[r2SCAN] AlNbTi4 (space group Cmmm): shear modulus G = 57.1 GPa, Young's modulus E = 149 GPa
[r2SCAN] RhLaGeSi2 (space group I4mm): shear modulus G = 60.5 GPa, Young's modulus E = 154 GPa, Poisson's ratio (μ) = 0.28, ρ = 6.60 g/cm3, bulk modulus −V(∂P/∂V) = 115 GPa, universal elastic anisotropy (AU) = 0.00
[r2SCAN] Y2Mo4O15 (space group P21/c): shear modulus G = 28.4 GPa, Young's modulus E = 70.9 GPa, Poisson's ratio (μ) = 0.25, ρ = 3.98 g/cm3, bulk modulus −V(∂P/∂V) = 43.4 GPa, universal elastic anisotropy (AU) = 0.69
[PBEsol] V5B6 (space group Cmmm): shear modulus G = 249 GPa, Young's modulus E = 582 GPa
[r2SCAN] Li2HfN2 (space group P-3m1): shear modulus G = 129 GPa, Young's modulus E = 299 GPa, Poisson's ratio (μ) = 0.16, ρ = 7.41 g/cm3, bulk modulus −V(∂P/∂V) = 140 GPa, universal elastic anisotropy (AU) = 0.43
[r2SCAN] Ga6RhCa2 (space group C2/m): shear modulus G = 40.4 GPa, Young's modulus E = 103 GPa, Poisson's ratio (μ) = 0.28, ρ = 5.93 g/cm3, bulk modulus −V(∂P/∂V) = 77.1 GPa, universal elastic anisotropy (AU) = 0.93
[r2SCAN+U] W2ZnO6 (space group Pmn21): shear modulus G = 74 GPa, Young's modulus E = 191 GPa
[r2SCAN+rVV10] rock-salt HgTe (space group Fm-3m): shear modulus G = 19.2 GPa, Young's modulus E = 51.9 GPa, Poisson's ratio (μ) = 0.35, ρ = 9.87 g/cm3, bulk modulus −V(∂P/∂V) = 58.6 GPa, universal elastic anisotropy (AU) = 0.18 [experiment: HgTe (F-43m): shear modulus = 14.6 GPa (290 K, Hill average from single-crystal stiffnesses), Young's modulus = 39.4 GPa (290 K, Hill average from single-crystal stiffnesses), Poisson's ratio = 0.344 (isotropic average of measured elastic constants), density = 8.081 g/cm³ (single crystal, 290 K); HgTe (zincblende, F-43m): bulk modulus = 43 GPa]